Calculated properties

compound  symmetry  case  observed  functional  remark  result
orthorhombic GaTaO4 (010)  Cmmm, no. 65  O termination above GaTaO2, from the bulk band edges  -  DFT-HSE06  -  E_vac − E_VBM 8.3 eV
tetragonal TbAgTe2  P-421m, no. 113  -  -  DFT-HSE06  4f levels left out  calculated energy band gap 1.4 eV
AcFe3(BO3)4  R32  -  -  r2SCAN+U  -  total magnetic moment per atom 0.0 μB per atom
inverse perovskite La3InO  -  Cd dopant on an In site, 1 out of 8  -  DFT-HSE06  -  ΔE_sub 0.7 eV
Zn (10-10)/monolayer InSe  -  -  -  r2SCAN+rVV10  -  ΔE_vac on adding the sheet 0.0114 eV
tetragonal FePd3  I4/mmm, no. 139  -  FePd3 (atomically ordered cubic (Cu3Au type), Pm-3m): bulk modulus = 183 GPa (high-pressure powder neutron diffraction)  DFT-r2SCAN  -  incompressibility 184 GPa
trigonal HfTiVTe6  P3m1, no. 156  -1.6% (0001) biaxial strain  -  rev-vdW-DF2  -  total magnetic moment per atom 0.1 μB per atom
InGaSSe2  -  freestanding sheet  -  sX-LDA  -  calculated direct gap E_g,dir 1.074 eV
monoclinic CaInI3  P21/m, no. 11  -  -  DFT (LDA)  doubtful: it includes the strain energy of another functional's geometry  E − E(R3m) -77.32 meV atom⁻¹
Ca2Zn4AlGe3  P-4m2  -  -  DFT-r2SCAN  -  per-atom electron population of the occupied Ge(4p) states 4.0; barycentre of the filled part of the Ge 4p band referenced to the Fermi energy -3.23 eV
hexagonal Y3Mg3PdAu2  P-62m, no. 189  -  -  DFT-r2SCAN  metallic, and in good metals electrons carry most of the heat  Pugh's ratio B/G 3.34; longitudinal sound velocity v_L 3.92 km s⁻¹; v_t 1.81 km s⁻¹; mean acoustic wave velocity 2.04 km s⁻¹; Debye temp. 216 K; κ_min 0.53 W m-1 K-1
hexagonal Hf2Co3Ru  P63/mmc, no. 194  -  -  DFT-r2SCAN  -  5d-projected local density of states at the Fermi level per eV per hafnium atom 0.47; 3d-projected local density of states at the Fermi level per eV per cobalt atom 0.77; 4d-projected local density of states at the Fermi level per eV per ruthenium atom 0.54
orthorhombic Ru4Ni  Immm, no. 71  -  -  PET-OMat-S (machine-learned potential)  -  lowest optical-branch frequency at the BZ center (negative for an imaginary mode) 115.1 cm-1
Ga3AlP2As2  Fmm2  -  -  DFT-r2SCAN  -  lowest optical-branch frequency at the BZ center (negative for an imaginary mode) 98.72 cm-1; average high-frequency dielectric constant 9.588; long-wavelength index of refraction (isotropic average) 3.096
tetragonal La2PdPt4Sb3  P-4m2, no. 115  -  -  DFT-r2SCAN  -  average imaginary part of the interband relative permittivity (800–2500 nm) 27
TbHo3S6  P21/m  S vacancy, site 2e at 0.11 0.25 0.96  -  DFT-HSE06  further charges may be stable; 4f levels left out  charge-state transition level (2+/+) referenced to the VBM 1.75 eV; charge-state transition level (2+/+) under the CBM 0.15 eV; charge-state transition level (+/0) referenced to the VBM 1.86 eV; charge-state transition level (+/0) under the CBM 0.04 eV